First-principles data

| Compound | Symmetry | Case | measured | Functional | Calculated minimum vertical band gap [eV] |
|---|---|---|---|---|---|
| Br12Ir2KNa2Rb3 | Cm | - | - | TASK | 2.397 |
| KTaO3 | Pm-3m | +1.2% shear strain between [110] and [001] | unstrained KTaO3 (Pm-3m): smallest direct gap = 4.35 eV (single crystal, spectroscopic ellipsometry) | PBEsol | 2.703 |
| R-Nb2O5 | C2/m | - | Nb2O5 (orthorhombic, Pbam): band gap = 3.5 eV | DD-r²SCANH | 5.138 |
| SrMgBi4O8 (strontium magnesium bismuth oxide) | Cm | - | - | r2SCAN | 2.457 |